Computed values

compound, space group, system, method, remark, result, measured
Sn8Bi, "I4/mmm, tetragonal", -, DFT (r2SCAN), -, field gradient Vzz (Bi) 15.9 ×10²¹ V/m²; field gradient's asymmetry (Bi) 0.00; quadrupole coupling size (Bi) 162 MHz; highest NQR line (Bi) 27.0 MHz, -
PtNiAl2, "I-4m2, tetragonal", -, SevenNet-l3i5 (machine-learned potential), -, elastic constant C11 197.3 GPa; elastic constant C12 209.0 GPa; elastic constant C13 121.3 GPa; elastic constant C33 225.6 GPa; elastic constant C44 -14.28 GPa, -
YScAlInN4, "P2/m, monoclinic", "neutral Sc_Al defect, 32-atom host supercell, chemical potentials taken from the elemental phases", rSCAN, doubtful: it includes the strain energy of another functional's geometry, formation energy -1.84 eV, -
MoS2, P63/mmc, -, r²SCAN and r²SCAN+rVV10, has imaginary modes, electronic permittivity 10.3; ionic permittivity 0.08; refractive index 3.22; birefringence 1.627; reflectance below the gap 0.276; electronic polarisability 10.7 Å³ per formula unit, "electronic permittivity = 15.2 (2H, in the basal plane, infrared reflectivity), refractive index = 4.7 (hexagonal, at 589 nm, single value for anisotropic crystal), size of the birefringence = 1.34 (layered, uniaxial, at 1550 nm, optically negative, spectroscopic ellipsometry)"
BiMnSnO6, P42nm, -, DFT (r2SCAN), -, "sizes of spin moments (with spin-orbit coupling, Mn) 2.39 μB", -
PtAu4Cu3, "Pmmm, orthorhombic", -, DFT (PBEsol), -, elastic Debye temperature 220.9 K, -
InAs/CdSe0.9375Te0.0625 on InAs(110), -, -, HSE06 + SOC, this method failed a lab check: barrier for electrons, electron barrier from the first layer into the second 0.316 eV, -
YTiIr2, "Fm-3m, cubic", Mössbauer signal from 193Ir nuclei, DFT (r2SCAN), -, isomer shift against Ir metal (Ir) 1.27 mm/s; quadrupole splitting (Ir) 0.00 mm/s, -
MgSnVCl6, "P-31c, trigonal", -, hybrid DFT (HSE06), -, computed band gap 3.36 eV, -
"cubic ZnSe(100) with a tetragonal AlInAs2(001) [zincblende (100)] overlayer, coincidence cell 2", -, -, r²SCAN+rVV10, -, shortest distance across 2.39 Å, -
BaSr2AlO4F, I4/mcm, at 600 K, DFT (r2SCAN), -, median free path (heat carriers) 6.2 nm; median speed (heat carriers) 2.8 km/s; median lifetime (heat carriers) 2.5 ps, -
BaMg5Cu2, "Immm, orthorhombic", -, DFT (r2SCAN), -, volume 23.8 Å³ per atom, -
ZnInSn (110) surface, "F-43m, cubic", 4.6 Å thick layer, DFT (PBEsol), -, work function 4.18 eV, -
Ba2CoF6, "I4/mmm, tetragonal", -, r²SCAN+U, -, energy above hull 7 meV/atom; density 5.46 g/cm³, -
Pb2VMo2Se10, "P-3m1, trigonal", constrained to the Sn2VMo2Se10 lattice, hybrid DFT (HSE06), "doubtful: the cells may be in different spin or electronic states, so their differences needn't come from the stated change", magnetic moment 0.07 μB per atom, -
SrCa8Sb6, "R-3, rhombohedral", -, r²SCAN+rVV10, -, shear modulus 16.8 GPa; Young's modulus 43.2 GPa; Poisson ratio 0.29; density 3.67 g/cm³; hydrostatic bulk modulus 30.9 GPa; universal anisotropy index 1.8, -